Computed values

TiCo$_{2}$Bi [No. 225] by LDA (remark: without LO-TO splitting) -> highest optical phonon frequency at Γ 192 cm-1
In$_{3}$OBr [No. 160], gap: own, wavelength: 589, thickness: 500 by r2SCAN with independent particles and r2SCAN's gap, where absorption reaches 1 per μm -> photon energy at α = 1 × 10⁴ cm⁻¹ 1.23 eV
NaLiV$_{2}$O$_{6}$ [No. 5] by HSE06 -> calculated minimum direct band gap 4.80 eV
Rh3PrGe7 [R-3c, no. 167] by a search for other structures (r2SCAN, from learned potentials' guesses) -> relative energy of the lowest competing CSP structure (this crystal = 0) 88 meV per atom
NiAs-type RhTe by r2SCAN -> net magnetization 0.00 μB per atom
Cs2Pb2ClF5 [P4mm] by HSE06 -> calculated minimum direct band gap 4.36 eV
KLiBr2 [P4/mmm] by PBEsol (remark: doubtful: the cell and its end members may not have kept one structure) -> enthalpy of mixing ΔH$_{mix}$ from the Fm$\bar{3}$m end members LiBr and KBr 129.5 meV per atom
Tl$_{3}$OBr [No. 221] by r2SCAN+rVV10 -> volume 27.9 Å3/atom
W$_{2}$MnB$_{6}$ [No. 63] by PBE -> volume 9.1 Å3/atom
cubic Li$_{3}$Sb, (001) biaxial strain, ε = +1.6% by GW (G0W0 from LDA) -> calculated smallest direct gap 3.061 eV; vs measured: Li3Sb (Fm-3m): smallest direct gap 3.1 eV (film, optical)
SiB6 [R-3m] by r2SCAN -> ΔE$_{f}$ 0.05 eV atom⁻¹; vs measured: SiB6 (phase not stated): formation enthalpy -117 kJ/mol
Fr$_{3}$AuSn$_{4}$ [No. 59] by r2SCAN -> theoretical density 6.09 g/cc
BaZn [No. 221] by r2SCAN+SOC -> electronic density of states near the Fermi level (within about 0.2 eV) 0.744 states/eV per atom, ⟨v$_{F}$⟩ 6.273 10⁵ m/s
Li$_{3}$P [No. 225] by PBEsol -> calculated band gap 1.48 eV
PdI2Br [C2, no. 5] by r2SCAN -> calculated minimum direct band gap 0.10 eV
Li6Ba2Au [P4mm] by r2SCAN+rVV10 -> ω$_{max}$(Γ) without LO-TO splitting 354 cm-1, min. optical phonon freq. 26 cm-1, frequency ω for in-phase motion of barium and its periodic copies 53 cm-1
RhAgCu$_{2}$ [No. 123] by AM05 -> lowest ω$_{opt}$(Γ) (< 0 if imaginary) 47.96 cm-1
Gd$_{2}$O$_{2}$Se [No. 139] by r2SCAN -> modulus of elasticity in shear 31 GPa, tensile modulus 82 GPa
cubic Heusler LuPt$_{2}$In by PBE -> volume 19.1 Å3/atom
ZnTe [F-43m], -0.5% biaxial strain in the (111) plane by HSE06@PBE -> calculated band gap 2.22 eV; vs measured: unstrained ZnTe (sphalerite, F-43m): band gap 2.25 eV (at Γ)
ThIrP [I41md] by r2SCAN -> theoretical density 12.57 g/cc, cohesive energy 6.89 eV atom⁻¹, electronic DOS g(E$_{F}$) 0.526 per eV per atom
Li$_{2}$MgSnS$_{4}$ [No. 82] by r2SCAN -> volume 22.3 Å3/atom
LiRhSb [No. 129] by r2SCAN -> net magnetization 0.00 μB per atom
BaNiS2 [Cmcm] by r2SCAN+rVV10 -> theoretical density 4.59 g/cc, cohesive energy 4.77 eV atom⁻¹; vs measured: BaNiS2 (tetragonal, P4/nmm): density 4.93 g/cm³ (single crystal, from cell volume, X-ray)